{"compound": "BaV2As2", "space_group": "I4/mmm, tetragonal", "method": "r²SCAN", "interband ε2 at 0.5 eV": 16, "interband ε2 at 0.75 eV": 13, "interband ε2 at 1 eV": 13, "interband ε2 at 1.25 eV": 10, "interband ε2 at 1.5 eV": 9.7, "interband ε2 at 2 eV": 6.3}
{"compound": "tetragonal CsAuCl3 perovskite", "space_group": "I4/mmm", "system": "at 300 K", "method": "r2SCAN+rVV10", "a-axis κph within one 100 nm crystallite [W/(m·K)]": 0.49, "phonon thermal conductivity in the b direction inside one 100 nm grain [W/(m·K)]": 0.49, "κL ∥ c (within one 100 nm grain) [W/(m·K)]": 0.44}
{"compound": "ScTiO", "space_group": "P4/nmm", "method": "r²SCAN", "ΔHf [eV per atom]": -2.12}
{"compound": "Pd9AgZn2", "space_group": "P4/mmm", "system": "neutral Ag-on-Pd antisite (site 2 of 4), 48-atom cell", "method": "SOGGA11", "near-Fermi-level density of states (DOS, window half-width ≈ 0.4 eV) [states/eV per atom]": 0.857}
{"compound": "LaBi2Cu2O4S2", "space_group": "I4/mmm, tetragonal", "method": "r2SCAN+rVV10", "L* value": 54, "CIELAB a* (+ red, − green)": 8, "b* coordinate in CIELAB colour space": -1, "colour coordinate C* (CIELAB)": 8}
{"compound": "Ba2GeAs2", "space_group": "P21/c, monoclinic", "system": "O_As, 4e site (0.24, 0.6, 0.66)", "method": "r2SCAN+rVV10 with HSE06 band edges", "ZPL (h⁺ capture at q = 0) [eV]": 0.57, "Franck-Condon shift dFC for capture of a hole by a center of charge 0 [eV]": 0.24, "mean energy of the phonons coupled to hole capture by a centre of charge 0 [meV]": 19, "lower bound on the HR factor for hole capture at charge 0": 12.1, "classical energy barrier for hole capture by multiphonon emission at charge 0 [eV]": 0.12, "PL band maximum ħω_max for radiative capture of a VBM hole in charge state 0 [eV]": 0.33}
{"compound": "Ti6CuSn2", "space_group": "P-62m, hexagonal", "method": "r²SCAN", "N(EF) with SOC [per eV per atom]": 0.62}
{"compound": "Cu5Cr2O10", "space_group": "P-1, triclinic", "method": "r2SCAN+U", "elastic stiffness constant C24 [GPa]": -10.7, "elastic stiffness constant C25 [GPa]": 10.0, "elastic stiffness constant C26 [GPa]": 11.4, "elastic stiffness constant C34 [GPa]": -10.1, "elastic stiffness constant C35 [GPa]": 28.3, "elastic stiffness constant C36 [GPa]": 5.4}
{"compound": "HgCu5", "space_group": "P-62m", "method": "PET-MAD-S 1.6 (machine-learned potential)", "lowest optical phonon frequency at Γ (imaginary shown as negative) [cm^-1]": 98.80}
{"compound": "NaCaBe2(BO3)2F", "space_group": "Cc, monoclinic", "method": "r²SCAN", "calculated energy gap of the non-polar reference [eV]": 5.52}
{"compound": "silicon(100)/gadolinium disilicide interface, with Se segregated at the interface", "method": "r2SCAN with HSE06 band edges", "remark": "this method failed its lab check; 4f levels left out", "n-type SBH [eV]": 0.56, "p-type SBH [eV]": 0.56}
{"compound": "Zn2SnO4", "space_group": "Cmmm, orthorhombic", "method": "PBE0", "lowest optical phonon frequency at Γ (imaginary shown as negative) [cm^-1]": 78.82}
{"compound": "Ru3AgNi2", "space_group": "P3m1, trigonal", "method": "PET-OMat-S (machine-learned potential)", "GH [GPa]": 89.84, "VRH-averaged elastic modulus E [GPa]": 234.6, "stiffness matrix element C11 [GPa]": 369.5, "stiffness matrix element C12 [GPa]": 147.8, "stiffness matrix element C13 [GPa]": 111.9, "stiffness matrix element C33 [GPa]": 333.7}
{"compound": "interface of yttrium scandate with BiIn0.5Ga0.5O3, (001) orientation, at the in-plane lattice constant of KTaO3", "method": "a dielectric-dependent hybrid with spin–orbit coupling", "valence-band edge of YScO3 above that of BiIn0.5Ga0.5O3 [eV]": -0.557, "calculated energy gap of YScO3 [eV]": 6.529, "calculated energy gap of BiIn0.5Ga0.5O3 [eV]": 3.719}
{"compound": "BaCuAs", "space_group": "P63/mmc, hexagonal", "system": "(10-12) surface, terminated by CuAs over 2 Ba", "method": "r2SCAN+rVV10", "E_vac − EF [eV]": 2.83}
{"compound": "HoCoC", "space_group": "P42/mmc", "system": "at 5 GPa", "method": "GGA-PBEsol", "near-Fermi-level density of states (DOS, window half-width ≈ 0.2 eV) [states/eV per atom]": 2.417, "spin polarization ratio near the Fermi energy [%]": -81.02, "maximum atom-resolved spin moment [μB]": 3.692}
{"compound": "HfZrAuN", "space_group": "Cmcm, orthorhombic", "method": "r²SCAN", "bulk modulus B0 [GPa]": 187}
{"compound": "Bi3GaSe6", "space_group": "Cmc21, orthorhombic", "method": "r2SCAN+rVV10", "energy above the convex hull [meV/atom]": 62, "E_coh per atom [eV per atom]": 3.13, "density [g cm⁻³]": 7.01, "ΔHf (incl. SOC) [eV per atom]": -0.355}
{"compound": "PbRuTeO6", "space_group": "P312, trigonal", "method": "GGA-PBEsol", "ΔHf [eV per atom]": -1.10}
{"compound": "Ti5Co4Au", "space_group": "P4/mmm, tetragonal", "method": "r²SCAN", "⟨q_Bader⟩(Ti) [e]": 1.31, "⟨q_Bader⟩(Co) [e]": -1.32, "⟨q_Bader⟩(Au) [e]": -1.26}
{"compound": "C16H16N4O6S2", "space_group": "P-1, triclinic", "method": "r2SCAN+rVV10", "volume [Å^3/atom]": 9.6, "experiment": "volume = 10.17 Å³/atom (293 K, diffraction)"}
{"compound": "MgCN2", "space_group": "R-3m, rhombohedral", "method": "rev-vdW-DF2", "me* [mₑ]": 0.95}
{"compound": "Li2Cu2(SO4)3", "space_group": "C2/c, monoclinic", "method": "r2SCAN+U", "energy above the convex hull [meV/atom]": 27, "density [g cm⁻³]": 3.26}
{"compound": "1L-SnSe/gallium(010)", "method": "r2SCAN+rVV10", "remark": "the sheet didn't stay whole", "Wad (unrelaxed) [J m⁻²]": 0.933, "interlayer distance [angstrom]": 2.56, "contact work function [eV]": 4.76, "change in vacuum level upon adsorption of the 2D material [eV]": -0.657}
{"compound": "ordered PbS0.5Se0.5", "space_group": "Pmn21, orthorhombic", "system": "(100) surface, 4.3 Å thick film", "method": "GGA-PBEsol", "surface EA [eV]": 3.27}
{"compound": "C12H14N4O2", "space_group": "P21/c, monoclinic", "system": "pressure: 3 GPa", "method": "HLE16", "remark": "doubtful", "harmonic mean of the directional hole effective masses [mₑ]": 8.519}
{"compound": "α-ThSi2-type LaSi2", "method": "MS2", "ΔHf [eV per atom]": -0.58, "experiment": "formation enthalpy = -44.4 kcal/mol (298 K)"}
{"compound": "Zn2AlAsO6", "space_group": "C2/c, monoclinic", "system": "at 300 kelvin", "method": "r²SCAN", "a-axis κph within one 100 nm crystallite [W/(m·K)]": 3.9, "phonon thermal conductivity in the b direction inside one 100 nm grain [W/(m·K)]": 5.7, "κL ∥ c (within one 100 nm grain) [W/(m·K)]": 7.2}
{"compound": "K12MoO6", "space_group": "R-3, rhombohedral", "method": "r²SCAN", "ΔHf [eV per atom]": -1.19}
{"compound": "Sc3ZrTiN5", "space_group": "R3m, rhombohedral", "method": "r²SCAN", "density [g cm⁻³]": 5.16, "formation energy with respect to competing phases [meV/atom]": 28, "E_coh per atom [eV per atom]": 6.73, "electronic density of states at the Fermi level N(EF) [per eV per atom]": 0.24}
{"compound": "LiAl2H7", "space_group": "C2/c", "method": "HSE06", "calculated Eg [eV]": 4.27}
{"compound": "ordered Ta0.5Nb0.5B2", "space_group": "Pmmm, orthorhombic", "method": "r²SCAN", "volume [Å^3/atom]": 9.2}